1. CrV2Si in P42/mmc, No. 131: r2SCAN meta-GGA Cr quadrupolar coupling constant C_Q (absolute value) 5.08 MHz, highest ν_NQR(Cr) 2.54 MHz, principal EFG component V_zz at the Si site -0.79 ×10²¹ V/m², EFG asymmetry (Si) 0.89
2. BN in F-43m, Si on B's site next to a vacancy of N: PBE0 (remark: v_N can rearrange into a lower defect) complex binding energy (Si_B^{+} + V_N^{+} ⇌ (Si_B–V_N)^{2+}, isolated defects minus complex) 0.52 eV, complex binding energy (Si_B^{+} + V_N^{0} ⇌ (Si_B–V_N)^{+}, isolated defects minus complex) 2.58 eV, complex binding energy (Si_B^{+} + V_N^{-} ⇌ (Si_B–V_N)^{0}, isolated defects minus complex) 4.43 eV, complex binding energy (Si_B^{0} + V_N^{-} ⇌ (Si_B–V_N)^{-}, isolated defects minus complex) 6.29 eV, complex binding energy (Si_B^{-} + V_N^{-} ⇌ (Si_B–V_N)^{2-}, isolated defects minus complex) 7.36 eV
3. CeSr2O4 in Pbam, No. 55, free carriers (electrons): HSE06 with spin–orbit coupling (remark: The electrons are so heavy that they may hop rather than move in bands, which the calculation assumes) Seebeck coefficient at 600 K and a carrier concentration of 1e+18 cm⁻³ -816 uV/K, Seebeck coefficient at 600 K and a carrier concentration of 1e+19 cm⁻³ -618 uV/K, Seebeck coefficient at 600 K and a carrier concentration of 1e+20 cm⁻³ -419 uV/K, Seebeck coefficient at 600 K and a carrier concentration of 1e+21 cm⁻³ -220 uV/K
4. Ho3Li4SbSe8 in R-3m, No. 166: r2SCAN meta-GGA (remark: 4f levels left out) hull distance 7 meV per atom, volumetric mass density 5.76 g/cm³, formation energy per atom including spin-orbit coupling -1.639 eV per atom
5. CTAS (TaAl3Ca3Si2O14), p-type carriers: HSE06 with spin–orbit coupling Seebeck coefficient at 300 K and a carrier concentration of 1e+18 cm⁻³ 738 uV/K, Seebeck coefficient at 300 K and a carrier concentration of 1e+19 cm⁻³ 540 uV/K, Seebeck coefficient at 300 K and a carrier concentration of 1e+20 cm⁻³ 346 uV/K, Seebeck coefficient at 300 K and a carrier concentration of 1e+21 cm⁻³ 167 uV/K
6. SnPd3Sr4 in Pmm2, No. 25: r2SCAN meta-GGA interband imaginary permittivity ε″ at 0.5 eV 40, interband imaginary permittivity ε″ at 0.75 eV 28, interband imaginary permittivity ε″ at 1 eV 17, interband imaginary permittivity ε″ at 1.25 eV 14, interband imaginary permittivity ε″ at 1.5 eV 14, interband imaginary permittivity ε″ at 2 eV 11
7. PdCaF4 in I4/mcm, No. 140, p-type carriers: HSE06 with spin–orbit coupling (remark: The holes are so heavy that they may hop rather than move in bands, which the calculation assumes) Seebeck coefficient at 600 K and a carrier concentration of 1e+18 cm⁻³ 853 uV/K, Seebeck coefficient at 600 K and a carrier concentration of 1e+19 cm⁻³ 654 uV/K, Seebeck coefficient at 600 K and a carrier concentration of 1e+20 cm⁻³ 456 uV/K, Seebeck coefficient at 600 K and a carrier concentration of 1e+21 cm⁻³ 256 uV/K
8. CmPSe4 in P-1: HSE06 hybrid DFT calculated min. direct gap 2.07 eV, calculated E_g^SOC 2.02 eV
9. AlB2-type HfB2: r²SCAN+rVV10 V/N 9.8 Å³ per atom [measured: volume 9.90 Å³/atom (diffraction)]
10. orthorhombic CrB(010) deposited on tetragonal AlInAs2(001) [zincblende (100)]: r²SCAN+rVV10 d_min (film–substrate) 2.43 Å, interface dipole barrier -0.02 eV
11. TiCrPdO6 in P42nm, No. 102: r2SCAN meta-GGA enthalpy of formation -1.95 eV per atom
12. MnS2O8 in C2/m, No. 12: HSE06 hybrid DFT magnitude of the largest Mn magnetic moment within atomic spheres 2.75 μB
13. CH3CeO7S in P41, No. 76: r²SCAN+U hull distance 42 meV per atom, volumetric mass density 3.46 g/cm³
14. eta-Pd2Zr4O(100) surface: DFT (PBEsol) surface energy σ 1.92 J m-2
15. rhombohedral AgBiSe2 in R-3m, self-trapped hole: r2SCAN meta-GGA (remark: no self-trapped carrier was found) polaron binding energy 0.00 eV
16. C28H22Cl4N2Pt in P-1, No. 2: r²SCAN+rVV10 average atomic basin volume of nitrogen from Bader analysis 16.9 Å³, average atomic basin volume of hydrogen from Bader analysis 6.8 Å³, average atomic basin volume of platinum from Bader analysis 13.5 Å³, average atomic basin volume of carbon from Bader analysis 11.1 Å³, average atomic basin volume of chlorine from Bader analysis 29.8 Å³
17. Ir3Lu2Si5 in Ibam, No. 72: r2SCAN meta-GGA V/N 16.1 Å³ per atom
18. Fe5MoTi2B2 in P4/mbm, No. 127: r2SCAN meta-GGA volume-normalized absorption cross section of a small nanosphere in water (400–700 nm) 7.1 μm²/μm³, volume-normalized absorption cross section of a small nanosphere in water (700–1350 nm) 1.7 μm²/μm³
19. Sn2SiS4 in P21/c: r²SCAN+rVV10 K_0 17 GPa
20. RaOHCl in Pnma, No. 62: r2SCAN meta-GGA average atomic basin volume of radium from Bader analysis 28.5 Å³, average atomic basin volume of oxygen from Bader analysis 16.8 Å³, average atomic basin volume of hydrogen from Bader analysis 2.5 Å³, average atomic basin volume of chlorine from Bader analysis 30.5 Å³
21. Sc2Cr2CSi2 in C2/m, (100) surface, 12.7 Å film: vdW-DF-cx magnetization M 0.27 Bohr magnetons per atom
22. ordered VW0.5Mo0.5S4 in Imm2, No. 44: r²SCAN+D3(BJ) V/N 17.7 Å³ per atom
23. CoScSi in P4/nmm, No. 129: r2SCAN meta-GGA shear modulus G 81 GPa, Young's modulus 198 GPa
24. CuPt3Fe in C2/c, No. 15: r2SCAN meta-GGA principal EFG component V_zz at the Fe site -2.44 ×10²¹ V/m², principal EFG component V_zz at the Cu site -2.02 ×10²¹ V/m², EFG asymmetry (Cu) 0.17, Cu quadrupolar coupling constant C_Q (absolute value) 10.8 MHz, highest ν_NQR(Cu) 5.40 MHz
25. Li2B3O4F3 in P212121, No. 19: r2SCAN meta-GGA average on-site IFC (Li) 70 N/m, average on-site IFC (B) 606 N/m, average on-site IFC (O) 459 N/m, average on-site IFC (F) 199 N/m
26. Rh3Fe2CuS8 in R3m, No. 160: r2SCAN meta-GGA (remark: without LO-TO splitting) maximum zone-center phonon frequency (no LO-TO splitting) 409 cm^-1
27. Ruddlesden-Popper Sr2TiO4 in I4/mmm: r2SCAN meta-GGA orientation-averaged linear expansion coefficient α(300 K) 11.1 ppm/°C, mean α_L (300–1000 K) 12.3 ppm/°C, full-QHA average linear expansion coefficient α at 300 K 11.8 ppm/°C, average Gruneisen parameter at 300 K 1.80, isochoric temperature derivative of pressure at 300 K 4.5 MPa/K, zero-point volume expansion 0.71 % of volume [measured: linear thermal expansion coefficient 12.25 10⁻⁶/K (K2NiF4 type, along a, 298 to 1273 K)]
28. Rb2Te3 in Pnma, No. 62: r²SCAN+rVV10 shifted to the HSE06 gap refractive index in the long-wavelength limit 2.78, electronic dielectric constant 7.70, RI at 589 nm 4.21, optical birefringence (λ → ∞) 1.297, birefringence value (Δn) at λ = 589 nm 3.475, direct absorption onset at α = 1 μm⁻¹ 1.94 eV
29. Er2BaSe4 in Pnma, No. 62: r²SCAN+rVV10 rms vibrational amplitude of Ba in the a direction at 298 K 0.098 Å, rms displacement of Ba along the b axis at 298 K 0.089 Å, rms displacement of Ba along c at 298 K 0.101 Å, rms vibrational amplitude of Er in the a direction at 298 K 0.093 Å, rms displacement of Er along the b axis at 298 K 0.085 Å, rms displacement of Er along c at 298 K 0.088 Å
30. Sn4IrRh3 in Pm, No. 6: r2SCAN meta-GGA K_0 134 GPa
31. WTi2Mg in P4/mmm, No. 123: SevenNet-0 (machine-learned potential) (remark: doubtful: it relaxed to a cell whose proportions differ from the given one's by over 8%) lowest q = 0 optical phonon frequency ν_opt (minus sign if imaginary) 79.14 cm^-1
32. a-Zr0.74La0.2Y0.06O1.87: r²SCAN+rVV10 (remark: a learned potential made the glass) gravimetric density 5.624 g/cm³, Young's modulus 122.647 GPa, avg. CN of cations 6.589, average bond length 2.220 Å, formation energy relative to the pure elements -3.710 eV per atom